First-principles data

| Crystal | Space group | Case | expt. | Functional | Remark | Result |
|---|---|---|---|---|---|---|
| Pd₂CaGe₂ | I4/mmm, No. 139 | - | - | DFT (PBEsol) | - | cell volume per atom 18.4 Å³/atom |
| RuRb₄O₄ | C2/m, No. 12 | - | - | DFT (r2SCAN) | - | ρ_calc 4.40 g/cm^3; energy relative to competing phases -15 meV atom⁻¹; cohesive energy Ec 3.65 eV atom⁻¹ |
| Ga₂Mg₂O₅ | P2₁, No. 4 | - | - | G₀W₀@r²SCAN, before the exciton | - | computed G0W0 band gap without excitonic effects 5.82 eV |
| K2NaRhF6 | Fm-3m | - | volume = 14.62 Å³/atom (diffraction) | PET-OMat-S (machine-learned potential) | - | cell volume per atom 15.3 Å³/atom |
| PdCsF₃ | Pm3̄m, No. 221 | - | - | hybrid DFT (HSE06) | - | computed lowest direct bandgap 3.98 eV; ρ_calc 5.80 g/cm^3 |
| antiperovskite SnSc₃C | - | - | - | PET-OMAD-S (machine-learned potential) | - | Voigt–Reuss–Hill shear modulus 82.94 GPa; aggregate Young's modulus Y (VRH) 196.2 GPa; elastic constant C11 231.7 GPa; elastic constant C12 38.98 GPa; elastic constant C44 75.04 GPa; highest zone-center phonon frequency of the computed cell 547.1 cm⁻¹ |
| InRbH₂ | C2/m, No. 12 | - | - | hybrid DFT (HSE06) | - | computed lowest direct bandgap 2.22 eV |
| Ag₂Th | P6/mmm, No. 191 | - | - | anisotropic Eliashberg theory in PBEsol | - | superconducting transition temperature from anisotropic Eliashberg theory 0.0 K |
| W₄CuLiO₁₂ | Immm, No. 71 | - | - | DFT (r2SCAN) | - | ρ_calc 8.02 g/cm^3; energy relative to competing phases 57 meV atom⁻¹; cohesive energy Ec 6.11 eV atom⁻¹; DOS at EF 0.18 per eV per atom |
| Cu₆NaAs₃ | P31m, No. 157 | - | - | DFT (r2SCAN) | - | magnetic moment per atom 0.00 μ_B/atom |
| TaDyPb₂O₆ | C2/c, No. 15 | - | - | DFT (r2SCAN) | - | ρ_calc 9.79 g/cm^3; energy relative to competing phases 49 meV atom⁻¹ |
| Pd₃Rb₂S₄ | Fddd, No. 70 | temperature: 300 | - | Boltzmann equation in PET-MAD, on a structure that the potential relaxed and DFT didn't | - | average κL at 300 K (MLIP, BTE) 1.51 W/(m K); MLIP-BTE lattice thermal conductivity κL in the best-conducting direction at 300 K 2.10 W/(m K); lattice thermal conductivity along the least conductive direction at 300 K (BTE, machine-learned potential) 0.34 W/(m K); MLIP-based Boltzmann-transport lattice thermal conductivity anisotropy (highest/lowest direction) at 300 K 6.23; average isotopically pure lattice thermal conductivity at 300 K (BTE, machine-learning potential) 1.56 W/(m K); MLIP-predicted mean relative line width of the phonon modes at 300 K from the Peierls-Boltzmann equation 2.0 % |
| HfICl | Pnma, No. 62 | - | - | HSEsol | - | cell volume per atom 27.3 Å³/atom |
| CsZnCl3 | Pm-3m | - | - | PBEsol+D3 | - | cell volume per atom 24.1 Å³/atom |
| AlNbTi₂B₄ | Pmm2, No. 25 | - | - | DFT (PBE) | - | cell volume per atom 10.6 Å³/atom |
| MnTaP | P6̄2m, No. 189 | - | - | DFT (r2SCAN) | - | computed Eg 0.00 eV |
| B2 IrAl | Pm-3m | - | - | AM05 | doubtful | average DOS within approximately ±0.2 eV of the Fermi level 0.230 states/eV per atom |
| NiPdAs | P6̄2m, No. 189 | ε_[112̄0] = +3.6%, uniaxial | unstrained NiPdAs (majakite): density = 10.42 g/cm³ (X-ray density) | DFT (PBE) | - | cell parameter a 6.244 Å; unit cell dimension c 3.722 Å; ρ_calc 9.304 g/cm^3; mean nearest-neighbour distance 2.445 Å; d_min(Pd–first shell) 2.543 Å; longest Pd bond length in the first coordination shell 3.384 Å |
| ThClF₃ | Pnma, No. 62 | - | - | hybrid DFT (HSE06) | - | computed lowest direct bandgap 6.17 eV |
| 3R-NbS₂ | - | two-dimensional crystal, 3 ML | - | PBE+D3(BJ) | - | cleavage energy 0.58 J/m2 |
| Cr3S4-type Co₃Se₄ | - | - | Co0.75Se (alloy, γ): formation enthalpy = -71.4 kJ/mol, or -0.423 eV/atom (873 K result recalculated to 298 K with estimated heat capacity, isopiestic vapour pressure) | DFT (PBE) | - | ΔHf -0.26 eV atom⁻¹ |
| Tl₃AsO₄ | P6₃, No. 173 | - | - | DFT (r2SCAN) | - | DOS effective mass of electrons mde 0.41 m0; electron effective mass in the lightest direction 0.38 m0; effective electron mass mn* in the direction of largest mass 0.49 m0; splitting between the lowest and next conduction bands at the conduction band minimum 0.94 eV; hole density-of-states effective mass 4.99 m0; lowest hole effective mass in any crystal direction 1.25 m0 |
| Sn₃P₄O₁₂F₆ | P1̄, No. 2 | - | - | r²SCAN+rVV10 | - | magnetic moment per atom 0.00 μ_B/atom |
| MoRu | P6̄m2, No. 187 | - | - | DFT (PBEsol) | without LO-TO splitting | highest optical phonon frequency at Γ 161 cm⁻¹ |